Compound  Symmetry  Functional  Result  measured
MgGaTiO4  P4_122  r2SCAN+U  modulus of rigidity (G) 89.2 GPa; Young's modulus 231 GPa; ν 0.29; density 4.62 g cm⁻³; hydrostatic bulk modulus 187 GPa; universal anisotropy 0.21  -
orthorhombic SiS2  Ibam  r2SCAN+rVV10  modulus of rigidity (G) 8.2 GPa; Young's modulus 21.1 GPa; ν 0.29; density 2.10 g cm⁻³; hydrostatic bulk modulus 12.2 GPa; universal anisotropy 23  density = 2.02 g/cm³ (orthorhombic)
TaPdZn2  P4/mmm  DFT-r2SCAN  modulus of rigidity (G) 55.2 GPa; Young's modulus 149 GPa; ν 0.35; density 11.7 g cm⁻³; hydrostatic bulk modulus 163 GPa; universal anisotropy 4.7  -
MgAl2  Fd-3m  DFT-r2SCAN  modulus of rigidity (G) 35.7 GPa; Young's modulus 91.4 GPa; ν 0.28; density 2.36 g cm⁻³; hydrostatic bulk modulus 69.3 GPa; universal anisotropy 0.12  -
Zn2(SO3)(SO4)  P-1  DFT-r2SCAN  modulus of rigidity (G) 25.8 GPa; Young's modulus 68.8 GPa; ν 0.33; density 3.73 g cm⁻³; hydrostatic bulk modulus 61.9 GPa; universal anisotropy 2.0  -
NaAlSn4Ge  P1  r2SCAN+rVV10  modulus of rigidity (G) 24 GPa; Young's modulus 62 GPa  -
BaPo  Fm-3m  r2SCAN+rVV10  modulus of rigidity (G) 17 GPa; Young's modulus 43 GPa  -
AmI2  P21/c  r2SCAN+rVV10  modulus of rigidity (G) 10.9 GPa; Young's modulus 27.8 GPa; ν 0.27; density 7.06 g cm⁻³; hydrostatic bulk modulus 18.9 GPa; universal anisotropy 1.6  density = 6.6 g/cm³ (EuI2 type)
NaBO2  R-3c  DFT-r2SCAN  modulus of rigidity (G) 22.8 GPa; Young's modulus 59.9 GPa; ν 0.31; density 2.54 g cm⁻³; hydrostatic bulk modulus 49.2 GPa; universal anisotropy 0.92  density = 2464 kg/m³ (298 K)
orthorhombic FeGaO3  -  DFT-r2SCAN  modulus of rigidity (G) 76 GPa; Young's modulus 201 GPa  -
Ca3RuC4  C2/m  DFT-r2SCAN  modulus of rigidity (G) 30.4 GPa; Young's modulus 80.3 GPa; ν 0.32; density 3.52 g cm⁻³; hydrostatic bulk modulus 72.5 GPa; universal anisotropy 5.4  -
AuCu3-type LaSn3  -  r2SCAN+rVV10  modulus of rigidity (G) 30 GPa; Young's modulus 78 GPa  Young's modulus = 64 GPa (nanoindentation)
LaY2PdPt2Sn3  Amm2  DFT-r2SCAN  modulus of rigidity (G) 50.0 GPa; Young's modulus 130 GPa; ν 0.30; density 9.61 g cm⁻³; hydrostatic bulk modulus 106 GPa; universal anisotropy 0.15  -
K3H5P4O14  C2/c  DFT-r2SCAN  modulus of rigidity (G) 15.0 GPa; Young's modulus 37.2 GPa; ν 0.24; density 2.39 g cm⁻³; hydrostatic bulk modulus 23.6 GPa; universal anisotropy 1.4  -
Y8Bi5Sn3Te24  Cm  r2SCAN+rVV10  modulus of rigidity (G) 15 GPa; Young's modulus 38 GPa  -
BaRh4P2  P4_2/mnm  DFT-r2SCAN  modulus of rigidity (G) 45.9 GPa; Young's modulus 125 GPa; ν 0.37; density 8.87 g cm⁻³; hydrostatic bulk modulus 152 GPa; universal anisotropy 3.3  -